First-principles data

We ran DFT (PBEsol) on GaAlSb2 [R-3m] and found that its density of states within about 0.2 eV of the Fermi energy is 0.519 states/eV per atom and its avg. Fermi velocity vF is 9.252 10⁵ m/s.
We ran PBE+D4 on rocksalt cesium hydride [Fm-3m] and found that its average volume per atom is 31.5 Å^3/atom. Measurements on CsH (Fm-3m) find a volume of 32.40 Å³/atom (diffraction).
When delafossite CuRhO2 [R-3m] is calculated with r2SCAN meta-GGA, the average volume per atom is 11.8 Å^3/atom. In the lab, it shows a volume of 11.71 Å³/atom (diffraction).
We ran HSE06 hybrid DFT on YGaO3 [P63/mmc] and found that its average volume per atom is 12.3 Å^3/atom.
When neutral interstitial O (O_i) in CsBC7 [Amm2] (supercell of 36 atoms) is calculated with WC (remark: doubtful: the moment doesn't fit the electron count, so bands are partly filled on this k-mesh), the total magnetic moment per cell is 1.095 μB and the largest local magnetic moment (spin contribution) is 0.852 μB.
When CsRb3AuI3 [Pm-3m] is calculated with HSE06 hybrid DFT, the theoretical minimum direct energy gap is 4.18 eV.
We ran anisotropic Eliashberg theory in r2SCAN on CaRhH3 [Pm-3m] and found that its Tc (anisotropic Eliashberg, r2SCAN) is 0.0 K.
When CuAu-type GaInAs2 (biaxially strained by +1% in the (001) plane) is calculated with DFT (PBE) (remark: without LO-TO splitting), the ω_max(Γ) is 226 cm-1.
When PdCu4Al2 [C2/m] is calculated with r2SCAN meta-GGA, the ρ_calc is 7.77 g cm⁻³, the decomposition energy (negative if stable) is 43 meV atom⁻¹, the E_coh per atom is 4.18 eV per atom and the DOS at EF is 0.25 per eV per atom.
We ran r2SCAN meta-GGA on LiWO2 [F-43m] and found that its E_form is -1.89 eV per atom.
When Na2ZnPb [Cmcm] is calculated with r2SCAN+rVV10, the average volume per atom is 26.5 Å^3/atom.
We ran r2SCAN+rVV10 on Rb7Pt6Sb4 [R-3m] and found that its average volume per atom is 29.5 Å^3/atom.
We ran r2SCAN, of the electrons alone, at long wavelengths on K2HfO3 [Cmc2_1] and found that its n_max − n_min is 0.105 and its refr. index is 1.701.
We ran HSE06 hybrid DFT on Nb2FeB2 [P4/mbm] and found that its theoretical energy gap is 0.00 eV.
We ran Tersoff (force field) on 3C-SiC [F-43m] (+1% uniaxial strain along [001]) and found that its strain-induced change in total energy is 0.984 meV atom⁻¹ and its axial stress under uniaxial loading (tensile positive) is 3.061 GPa.
We ran r2SCAN+rVV10 on La2FeO2Cl4 [P-4m2] and found that its shear modulus G is 24 GPa and its Young's modulus is 63 GPa.
When layered alpha-lithium aluminate (+2.4% biaxial strain in (0001), no Poisson relaxation) is calculated with GW (G0W0 from PBEsol), the theoretical Eg (direct) is 8.607 eV.
When Cs5Na3Se4 [R3] is calculated with DFT (PBE), the net magnetic moment μ is 0.00 μB per atom.
We ran PET-OMAD-S (machine-learned potential) on titanium (Ti) [Fm-3m] (+1.6% biaxial strain in (111), no Poisson relaxation) and found that its strain-induced change in total energy is 5.756 meV atom⁻¹ and its average in-plane stress (tensile positive) is 3.518 GPa.
We ran r2SCAN+rVV10 on LaTh2H6 [I4/mmm] and found that its average volume per atom is 14.0 Å^3/atom.
When KSn3SbTe5 [Cm] is calculated with r2SCAN meta-GGA, the E_form is -0.38 eV per atom.
We ran DFT (PBEsol) on Ga [I-43d] (+0.8% uniaxial strain along [111]) and found that its density of states within about 0.2 eV of the Fermi energy is 0.400 states/eV per atom, its strain-induced change in total energy is 0.045 meV atom⁻¹ and its axial stress under uniaxial loading (tensile positive) is 0.227 GPa.
We ran HSE06 hybrid DFT on pyrite-type MnSe2 [Pa-3] and found that its largest local moment is 4.49 μB, its saturation magnetisation μ_0M_s is 0.00 T and its energy by which FM order is favored over the best competing order is -59 meV per magnetic atom. In the lab, it shows an ordered moment of 5 μB (pyrite, for Mn). In the lab, MnSe2 (P-3m1) shows a saturation moment per atom of 1.3 μB (monolayer, film, approximate, MBE-grown on GaSe-seeded GaAs).
We ran DFT (PBE) on FeCoB2 [I-4m2] (biaxially strained by -1.5% in the (001) plane) and found that its net magnetic moment μ is 0.40 μB per atom.
We ran r2SCAN meta-GGA on GdAgAu [I4mm] and found that its average volume per atom is 21.5 Å^3/atom.
We ran r2SCAN meta-GGA on Li2Si2O5 [I222] and found that its bulk modulus B is 95 GPa.
When TiSiC2 [P3m1] (uniaxial [11-20] strain of +2.25%, laterally clamped) is calculated with MS2 (remark: doubtful: the k-points may have missed a band edge, or a crossing of bands), the orientationally averaged effective hole mass (harmonic average) is 0.454 mₑ.
We ran r2SCAN meta-GGA on SmH2Cl [R-3m] and found that its E_form is -1.24 eV per atom.
We ran r2SCAN+U fit to orders on Mn2F5 [P-1] and found that its Curie-Weiss temperature from energy mapping is 232 K and its T_N^MF (total-energy mapping) is 312 K. In experiments on Mn2F5 (phase not stated), the Curie-Weiss temperature is -45 K (magnetic susceptibility).
When GeSi7 [P-4m2] is calculated with PBE0@PBE, the theoretical Eg (direct) is 1.818 eV.
When Li3SF [R-3c] is calculated with r2SCAN meta-GGA, the ρ_calc is 2.08 g cm⁻³, the decomposition energy (negative if stable) is 76 meV atom⁻¹ and the E_coh per atom is 3.81 eV per atom.
We ran DFT (PBEsol) on CuPt-ordered Ga2PAs [R3m] and found that its theoretical energy gap is 0.95 eV. In the lab, Ga2PAs (alloy, F-43m) shows a band gap of 2.0 eV (300 K).